WTiSn2Se8 (C2/m) / hybrid DFT (HSE06) (remark: doubtful: it includes the strain energy of another functional's geometry) / enthalpy of formation -0.51 eV atom⁻¹
BaVOF4 (Fdd2) / r²SCAN+U / rms displacement of O along the a axis at 298 K 0.110 Å / rms displacement of O along the b axis at 298 K 0.127 Å / rms vibrational amplitude of oxygen in the c direction at 298 K 0.162 Å / rms displacement of F along the a axis at 298 K 0.132 Å / rms displacement of F along the b axis at 298 K 0.126 Å / rms vibrational amplitude of fluorine in the c direction at 298 K 0.122 Å
BiO2W (#166), paired Bi-on-W and W-on-Bi antisites, charge: 0 / r²SCAN+U / energy cost of swapping two nearby atoms 1.99 eV
CaNiZn2 (Cmcm) / DFT (r2SCAN) / number of 3d electrons per nickel atom in filled states 9.2 / occupied Ni 3d band center relative to the Fermi level -1.67 eV / number of 3d electrons per zinc atom in filled states 10 / occupied Zn 3d band center relative to the Fermi level -7.32 eV
Bi3ClO4 (#123) / DFT (r2SCAN) / calculated bandgap 1.32 eV [observed: Bi3ClO4 (C2/c): band gap 3.16 eV (powder, optical absorption edge)]
nickel (#194) / DFT (r2SCAN) / free-carrier plasma energy without interband screening 6.79 eV / lowest of the three principal unscreened plasma energies 6.24 eV / LSPR quality factor −ε′/ε″ (λ = 633 nm) 0.62 / fraction of incident sunlight absorbed by an opaque specimen 26 % / light transmittance τ_v of a 10 nm layer 18 % / hyperbolic window width 0.00 eV [observed: Ni (Fm-3m): plasma energy 4.88 eV (Drude fit by eye to infrared optical constants)]
FeMn3Ni12 (#123) / DFT (r2SCAN) / ⟨V_Bader⟩(Mn) 10.0 Å³ / ⟨V_Bader⟩(Fe) 10.1 Å³ / ⟨V_Bader⟩(Ni) 11.4 Å³
AgF6KLi (#5) / r²SCAN shifted to the HSE06 gap / index of refraction at 589 nm for light polarized 15° from the c-axis 1.72 / refractive index along the b axis at 589 nm 1.84 / principal refractive index at 589 nm (14° from a) 1.89
CuMnO12V4 (#5) / r²SCAN+U / elastic stiffness C11 119 GPa / elastic stiffness C12 49.8 GPa / elastic stiffness C13 43.6 GPa / elastic stiffness C22 89.8 GPa / elastic stiffness C23 39.7 GPa / elastic stiffness C33 109 GPa
CsCl-type InLa / DFT (r2SCAN) / modulus of elasticity in shear 22 GPa / elastic modulus 58 GPa
β′-molybdenum trioxide(001) surface, terminated by half a layer of O, with Mo2O3, O, O, Mo2O3 and 4 O beneath, from the bulk band edges / hybrid DFT (HSE06) / surface electron affinity χ 6.07 eV [observed: MoO3 (Pnma): surface electron affinity 6.4 eV]
Gd2CoSn6 (Cmmm) / DFT (r2SCAN) / enthalpy of formation -0.40 eV atom⁻¹
B2CrIr2Ti (#189) / DFT (r2SCAN) / d ln μ/d ln V of the magnetic moment μ 2.36 / bulk modulus B 266 GPa
Cu2ZnSiTe3S (Cm), electrons / HSE06 with spin–orbit coupling / thermopower at 300 K for a doping level of 1e+18 cm⁻³ -324 μV K⁻¹ / thermopower at 300 K for a doping level of 1e+19 cm⁻³ -148 μV K⁻¹ / thermopower at 300 K for a doping level of 1e+20 cm⁻³ -55 μV K⁻¹
Sm2O2(CN2) (P-3m1), interstitial N / hybrid DFT (HSE06) (remark: further charges may be stable; 4f levels left out) / (3+/2+) CTL above the VBM 0.21 eV / (3+/2+) CTL below the CBM 4.84 eV / (2+/+) CTL above the VBM 1.05 eV / (2+/+) CTL below the CBM 4.00 eV / (+/0) CTL above the VBM 1.12 eV / (+/0) CTL below the CBM 3.93 eV
Ag2BaF8Ti (#10), n-type conduction / HSE06 with spin–orbit coupling (remark: The electrons are so heavy that they may hop rather than move in bands, which the calculation assumes) / thermopower at 900 K for a doping level of 1e+18 cm⁻³ -838 μV K⁻¹ / thermopower at 900 K for a doping level of 1e+19 cm⁻³ -640 μV K⁻¹ / thermopower at 900 K for a doping level of 1e+20 cm⁻³ -441 μV K⁻¹ / thermopower at 900 K for a doping level of 1e+21 cm⁻³ -244 μV K⁻¹
CCrSr (#129) / r²SCAN+rVV10 / calculated bandgap 0.00 eV
calcium fluoride (#225), lanthanum-yttrium pair (La_Ca–Y_Ca) / PBE0 (remark: the host may rearrange around La_Ca–Y_Ca(0); the host may rearrange around La_Ca(-1)) / pairing energy (energy released on pairing) for La_Ca^- + Y_Ca^+ → (La_Ca–Y_Ca)^0 0.97 eV
dysprosium niobate (#88) / r²SCAN shifted to the HSE06 gap / zero-frequency electronic refractive index 2.09 / optical dielectric constant 4.37 / real part of the complex refractive index at 589 nm 2.13 / long-wavelength Δn 0.083 / birefringence value (Δn) at λ = 589 nm 0.090 / Abbe no. 38
Cs6OsP4 (#186), Os-189 Mossbauer data / r²SCAN+rVV10 / δ(Os) relative to the ¹⁸⁹Ir source -1.27 mm/s
CaCo4O8 (#12) / r²SCAN+U / modulus of elasticity in shear 59.6 GPa / elastic modulus 150 GPa / Poisson ratio (ν) 0.26 / density 4.49 g cm⁻³ / bulk modulus B 93.8 GPa / elastic anisotropy index Aᵁ 2.5
LiGeP (R3m) / BEEF-vdW / lowest zone-centre optic mode frequency (negative when imaginary) 32.91 cm^-1
O4TeZn (#13), at 4 GPa / DFT (r2SCAN) / lowest zone-centre optic mode frequency (negative when imaginary) 127.3 cm^-1
alpha-germanium telluride / rev-vdW-DF2 / magnetic moment 0.00 μ_B/atom